Simulation summary

At the HSE06 level, Ca2PtRuO6 (space group C2/m) shows a calculated minimum direct band gap of 1.33 eV. According to PBEsol, Rh₅Cr (space group P4/mmm, no. 123) has an electronic DOS in a window of about ±0.2 eV centered on the Fermi energy of 1.131 states/eV per atom. At the r2SCAN+U level, CaW2O6 (space group C2/m) shows a second-order elastic constant C11 of 237 GPa, a second-order elastic constant C12 of 138 GPa, a second-order elastic constant C13 of 62.0 GPa, a second-order elastic constant C22 of 226 GPa, a second-order elastic constant C23 of 62.3 GPa and a second-order elastic constant C33 of 105 GPa. According to rMS-RPBEl, Rh₄W (space group I4/m, no. 87) (lattice fixed to that of CrRh₄) has an electronic DOS in a window of about ±0.2 eV centered on the Fermi energy of 1.065 states/eV per atom. At the r2SCAN level, cation-ordered wurtzite WZn₃N₄ (remark: signs depend on the cell's orientation) shows a lattice-mediated part of the Pockels coefficient r33 of 0.18 pm/V, a lattice-mediated part of the Pockels coefficient r51 of -0.54 pm/V, a lattice-mediated part of the Pockels coefficient r13 of -0.40 pm/V, a lattice-mediated part of the Pockels coefficient r23 of -0.20 pm/V and a lattice-mediated part of the Pockels coefficient r42 of -0.21 pm/V. At the r2SCAN level, MnSiN₂ (space group Pna2₁, no. 33) (evaluated at temperature T = 300 K) shows a phonon frequency below which 50% of the heat is carried of 75 cm^-1 and a phonon frequency below which 90% of the heat is carried of 129 cm^-1. At the r2SCAN with HSE06 band edges level, a substitutional zirconium impurity at the scandium site in ScAgBaS₃ (space group Pnma, no. 62) (remark: further charges may be stable) shows a zero-phonon energy for hole capture at a centre of charge 0 of 1.46 eV, a structural relaxation energy after a defect of charge 0 captures a hole of 0.29 eV, a mean phonon energy Eph for capture of a hole by the 0 charge state of 31 meV, a lower bound on the Huang–Rhys factor S for hole capture in charge state 0 of 9.4, a classical barrier ΔEb for non-radiative hole capture in the 0 charge state of 1.19 eV and a photoluminescence peak energy for radiative recombination of a valence-band hole with the defect in charge state 0 of 1.17 eV. At the MACE-MPA-0+D3(BJ) (machine-learned potential) level, Bi3Sb9Se10Cl2Te6 (space group P1) (close pair) shows an E_int of the pair (< 0 for attraction) of -0.199 eV. According to r2SCAN, Ba2MnCrO6 (space group C2/m) has a mean local plus induced spin moment per Mn atom of 2.74 μ_B and a mean local plus induced spin moment per Cr atom of 1.74 μ_B. According to r2SCAN+rVV10, Pt₂SbS₆ (space group C2/m, no. 12) has a Pt–S nearest-neighbor distance of 2.38 Å and a Sb–S nearest-neighbor distance of 2.62 Å. According to r2SCAN+SOC, In₂CaP₂ (space group R3̄m, no. 166) (remark: The undoped crystal's own electrons and holes change the coefficient by 10 μV/K or more up to 10¹⁸ per cm³ at 900 K, and the second set's often at heavier doping and lower temperature too. Those values hang on the gap, and on giving electrons and holes the same relaxation time. r2SCAN usually makes a gap too narrow. HSE06 gives these bands a gap of 1.12 eV) has a S (undoped, 600 K) of 75 μV K⁻¹ and a S (undoped, 900 K) of 57 μV K⁻¹. According to HSE06+SOC, holes in AlGeTe₃ (space group P3̄1m, no. 162) has a (PF/τ)_max (300 K) of 17 ×10¹⁰ W/(m K² s), a (PF/τ)_max (600 K) of 40 ×10¹⁰ W/(m K² s) and a (PF/τ)_max (900 K) of 60 ×10¹⁰ W/(m K² s). According to r2SCAN, Rh₆La₃Sb₅ (space group Pmmn, no. 59) has a shear modulus of 34 GPa and a modulus of elasticity of 91 GPa. At the r2SCAN level, Li3NdY2Se6 (space group C2/m) (remark: 4f levels left out) shows a distance to the convex hull of 2 meV/atom and a ρ of 4.75 g/cc. At the r2SCAN+SOC level, electrons in NH4BAsO4F (space group Cc) shows a (PF/τ)_max (300 K) of 3.3 ×10¹⁰ W/(m K² s), a (PF/τ)_max (600 K) of 9.0 ×10¹⁰ W/(m K² s) and a (PF/τ)_max (900 K) of 15 ×10¹⁰ W/(m K² s). According to r2SCAN+U, W₂CoLi₂O₈ (space group P1̄, no. 2) has a phonon cut-off frequency ν_max of 955 cm^-1, a highest zone-centre LO frequency of 954 cm^-1, an average phonon frequency ⟨ω⟩ of 393 cm^-1, a Debye characteristic temperature from the first moment of the phonon spectrum of 755 K, a widest phononic band gap of 14 cm^-1 and a phonon zero-point energy EZP of 73.2 meV/atom. According to r2SCAN, Nb₆InS₈ (space group P3̄, no. 147) has a bulk elastic modulus of 99 GPa. At the r2SCAN level, Rh₆Ge₂Si (space group P6̄2m, no. 189) shows a N(EF) of 0.81 per eV per atom. According to HSE06, Al₂Np (space group Fd3̄m, no. 227) has an electronic DOS in a window of about ±0.4 eV centered on the Fermi energy of 0.438 states/eV per atom, a degree of spin polarisation around EF of 10.72 % and a maximum site-projected spin moment of 3.984 μ_B. As measured, Al2Np (Fd-3m) has an ordered moment of 1.51 μB (polycrystal, for Np, Mössbauer hyperfine field). According to r2SCAN, RhZnCuF₆ (space group P4₂nm, no. 102) (evaluated at temperature T = 300 K) has a third- to second-order force ratio F3/F2 in percent at classical thermal displacements of 22, a four-phonon percentage of the total scattering rate of heat-carrying phonons of 11 and a coherences' conductivity κC as a percentage of total lattice thermal conductivity of 19. According to r2SCAN+rVV10, C2H12F6N2O6P2U2 (space group P-1) has a U 5f electron count per atom (filled states) of 2.6, an occupied U 5f band centre relative to the VBM of -1.19 eV, a C 2p electron count per atom (filled states) of 2.8, an occupied C 2p band centre relative to the VBM of -6.81 eV, a P 3p electron count per atom (filled states) of 1.4 and an occupied P 3p band centre relative to the VBM of -7.40 eV. At the HSE06 level, V₃Zn₂O₈ (space group P6₃mc, no. 186) shows an electronic dielectric constant of 5.22, a refr. index of 2.28, a birefringence of 0.436, a reflectivity below the band gap of 0.153 and an optical polarizability of 19.1 Å³ per formula unit. According to r2SCAN, Ga₂Ca₅As (space group I4/mcm, no. 140) has an E_form of -0.67 eV per atom. At the r2SCAN level, La2Pt3AlGe4 (space group P-4m2) shows a bare conduction-electron plasma energy Ep of 4.48 eV, a lowest bare plasma energy over all polarisations of 3.01 eV, a lowest volume plasmon energy Ep of 14.63 eV, a solar absorptivity of the opaque material of 46 %, a light transmittance τv of a 10 nm layer of 28 % and a spectral width of the indefinite-permittivity range of 0.00 eV. At the r2SCAN+rVV10 level, Im-3m Mo(110) on Pm-3m TiRu(110) shows a work of separation of 6.12 J/m^2, a minimum atom–atom distance between film and substrate of 2.70 Å and a work function difference (Mo minus TiRu) of 0.209 eV. According to r2SCAN+rVV10, LiNa₂Br₃ (space group Immm, no. 71) has an electron effective mass of 0.34 m_0. At the r2SCAN+U with independent particles and r2SCAN+U's gap, at long wavelengths level, FeBiSr₂O₆ (space group P2₁/c, no. 14) (gap: own, wavelength: 589, thickness: 500) shows an independent-particle refractive index in the long-wavelength limit of 2.42 and an independent-particle birefringence Δn in the long-wavelength limit of 0.066. At the r2SCAN level, C15 PrFe2 (space group Fd-3m) shows an unscreened plasma frequency of 3.13 eV, a root mean square (RMS) electron velocity on the Fermi surface of 2.71 ×10⁵ m/s, a resistivity–mean free path product (ρλ) of 15.7 ×10⁻¹⁶ Ω m² and a transport spin polarization Pt of -3 %. At the r2SCAN level, ZnCu₁₄As (space group Amm2, no. 38) shows a ⟨V_Bader⟩(Cu) of 11.7 Å³, a ⟨V_Bader⟩(Zn) of 11.4 Å³ and a ⟨V_Bader⟩(As) of 16.0 Å³. According to r2SCAN+rVV10, Li3PaPu2Te6 (space group C2/m) has a N(EF) of 0.81 per eV per atom. At the r2SCAN level, Mg3Ru2 (space group P4132) shows an EFG Vzz (Mg) of 1.96 ×10²¹ V/m², a ηQ(Mg) of 0.09, a Mg quadrupolar coupling constant CQ (absolute value) of 9.41 MHz, a highest ν_NQR(Mg) of 2.82 MHz, an EFG Vzz (Ru) of -7.07 ×10²¹ V/m² and a ηQ(Ru) of 0.00. According to r2SCAN, NaPrGeS4 (space group P21/m) (remark: 4f levels left out) has a distance to the convex hull of 11 meV/atom and a ρ of 3.56 g/cc.